Calculated properties

[DFT (r2SCAN)] Ce2NiGa10(001) surface (space group I4/mmm, no. 139), terminated by half a plane of Ga, with Ga and Ce beneath: tensile surface stress averaged over directions = 2.0 N/m
[r2SCAN+U] CsRb2CeF6 (space group P21/c): energy above hull = 30 meV/atom, density = 3.96 g/cm³
[DFT (r2SCAN)] ReTeS (space group F-43m), at 300 K: median free path (heat carriers) = 120 nm, median speed (heat carriers) = 2.2 km/s, median lifetime (heat carriers) = 52 ps
[DFT (r2SCAN)] Sr4Hf3ZrO12 (space group P-1, no. 2), neutral zirconium vacancy, Zr-rich regime: change of net moment = 0.0 μB
[r2SCAN+rVV10] Bi2O2ICl2 (space group P-1): density = 6.42 g/cm³, energy above competing phases = 51 meV/atom, cohesive energy = 3.36 eV/atom
[DFT (r2SCAN)] SrSiN2 (space group P2_1/c, no. 14), self-trapped electron: trapping energy = 0.21 eV, level below conduction band = 0.92 eV, distortion energy = 0.71 eV
[r2SCAN with HSE06 band edges] Zn2TaN3 (space group Cmc2_1, no. 36), tungsten-for-tantalum substitution: zero phonon line (hole capture at charge 0) = 2.71 eV, relaxation energy (hole capture at charge 0) = 0.55 eV, mean phonon energy (hole capture at charge 0) = 76 meV, lower bound on the Huang Rhys factor (hole capture at charge 0) = 7.3, classical barrier to nonradiative capture (hole capture at charge 0) = 2.10 eV, emission peak if radiative (hole capture at charge 0) = 2.16 eV
[DFT (r2SCAN)] Sr3Ni2Zn4 (space group C2/m): interband ε2 (0.5 eV) = 81, interband ε2 (0.75 eV) = 46, interband ε2 (1 eV) = 30, interband ε2 (1.25 eV) = 22, interband ε2 (1.5 eV) = 17, interband ε2 (2 eV) = 13
[DFT (r2SCAN)] ZrIrSn (space group P-62m, no. 189): colour CIELAB (L*) = 76, colour CIELAB (a*) = 1, colour CIELAB (b*) = -2, colour CIELAB (C*) = 2
[DFT (r2SCAN)] Pd9Au2In (space group P4/mmm, no. 123): volume = 15.7 Å³/atom
[HSE12+SOC] NbPt2Se3Te3 (space group P3m1, no. 156): calculated band gap = 0.00 eV
[hybrid DFT (HSE06)] corundum (aluminum oxide), nitrogen-carbon pair (N_O–C_Al) (remark: C_Al–N_O(-6) can rearrange into a lower defect; C_Al–N_O(-6) has rearranged away from the named sites; some electrons of C_Al–N_O(-6) may be the host's own; C_Al–N_O(-6) may not be converged; the host may rearrange around C_Al–N_O(-6)): net spin moment (charge -6) = 0 μB
[r2SCAN+rVV10] Cd3ZnSe4 (space group R3m): volume = 26.8 Å³/atom
[DFT (r2SCAN)] Cu3Sn (space group P6_3/mmc, no. 194), antimony-for-copper substitution, substitution level 1/18: lattice constant a = 5.720 Å, lattice constant c = 4.215 Å, mean distance from the doped site to its 12 nearest neighbours = 2.870 Å, change in volume per atom = 6.627 %
[hybrid DFT (HSE06)] SrCa2LaNi (space group P4/mmm, no. 123), under biaxial strain of -2.25% in the (100) plane: density of states within about 0.2 eV of the Fermi level = 0.541 states/eV per atom, energy relative to the unstrained cell = 8.284 meV/atom, mean in-plane stress, positive in tension = -1.648 GPa
[DFT (r2SCAN)] Zr4Fe4Ge7 (space group I4/mmm, no. 139): electrons per atom (filled shells, Ge 4p) = 3.0, band centre from the Fermi level (filled shells, Ge 4p) = -3.60 eV
[r2SCAN+U] MnCr2RuO8 (space group Cmmm, no. 65): calculated band gap = 0.00 eV
[DFT (r2SCAN)] Ni4IrPd (space group P4/mmm, no. 123): states at the Fermi level per eV per atom of its element (Ni 3d) = 1.49, states at the Fermi level per eV per atom of its element (Ir 5d) = 1.12, states at the Fermi level per eV per atom of its element (Pd 4d) = 0.76
[r2SCAN+rVV10] TlBiTe2 (space group R-3m), at 300 K: lattice thermal conductivity (a) = 1.3 W/(m K), lattice thermal conductivity (b) = 1.3 W/(m K), lattice thermal conductivity (c) = 1.1 W/(m K)
[HSE06 with spin–orbit coupling] BaZn2Sb2 (space group Pnma, no. 62), electrons: Seebeck coefficient at 300 K (doping 1e+18 per cm³) = -70 μV/K, Seebeck coefficient at 300 K (doping 1e+19 per cm³) = -162 μV/K, Seebeck coefficient at 300 K (doping 1e+20 per cm³) = -58 μV/K
[Stillinger-Weber (force field)] CdHgSTe (space group Cm, no. 8) (remark: without LO-TO splitting): highest zone-center phonon frequency = 344 cm-1
[r2SCAN with spin–orbit coupling] Cs2PbMnBr6 (space group P-3m1, no. 164): magnetic anisotropy constant = 0.016 MJ/m³, magnetic anisotropy energy = 0.036 meV per magnetic atom
[r2SCAN+rVV10 shifted to the HSE06 gap] C12H12N2O3 (space group P-1, no. 2): calculated onset above band gap = 0.06 eV, onset of direct absorption at 10 per μm = 3.94 eV, direct absorption at 589 nm = 0.00 per μm, efficiency of an ideal solar cell 0.5 μm thick by direct absorption = 6.2 %
[r2SCAN with HSE06's shift] a-Sb47Te53 (remark: a learned potential made the glass): refractive index at 1550 nm = 5.227
[DFT (r2SCAN)] Ca5Ga2Al3Sn (space group P-6m2, no. 187): interband ε2 (0.5 eV) = 28, interband ε2 (0.75 eV) = 24, interband ε2 (1 eV) = 24, interband ε2 (1.25 eV) = 30, interband ε2 (1.5 eV) = 29, interband ε2 (2 eV) = 19
[hybrid DFT (HSE06)] potassium metaphosphate (space group P2_1/c, no. 14), chlorine-for-oxygen substitution, crystallographic site 4e, x/a = 0.27, y/b = 0.55, z/c = 0.03: transition level above valence band (+1/-1) = 4.03 eV, transition level below conduction band (+1/-1) = 3.00 eV
[DFT-PBEsol] mercury selenide (space group I4/mmm, no. 139): volume = 23.0 Å³/atom; vs experimental value: HgSe (F-43m): volume = 27.98 Å³/atom (diffraction)
[DFT (r2SCAN)] Ba2CuZn6Al (space group R-3m, no. 166): reflectance (450 nm) = 60 %, reflectance (550 nm) = 63 %, reflectance (633 nm) = 62 %, reflectance (650 nm) = 62 %
[DFT (r2SCAN)] Ba3MoO6 (space group P21/c): electron Frohlich coupling = 3.02, electron polaron binding = 184 meV, electron polaron mass = 1.8 m_e, mean longitudinal polar phonon = 59 meV
[DFT (r2SCAN)] copper magnesium tin sulfide (space group P-42m, no. 111): shear modulus = 27 GPa, Young's modulus = 73 GPa
[DFT (r2SCAN)] Na2BeGeO4 (space group P2_1/c, no. 14): vibrational free energy (50 K) = 75 meV/atom, vibrational free energy (100 K) = 74 meV/atom, vibrational free energy (200 K) = 66 meV/atom, vibrational free energy (298 K) = 51 meV/atom, vibrational free energy (600 K) = -29 meV/atom, vibrational free energy (1000 K) = -190 meV/atom
[r2SCAN+rVV10] monoclinic Hf2Te(001)/rhombohedral Ag3AsSe3(11-20) junction (remark: this method failed a lab check: work of separation): work of separation = 0.90 J/m²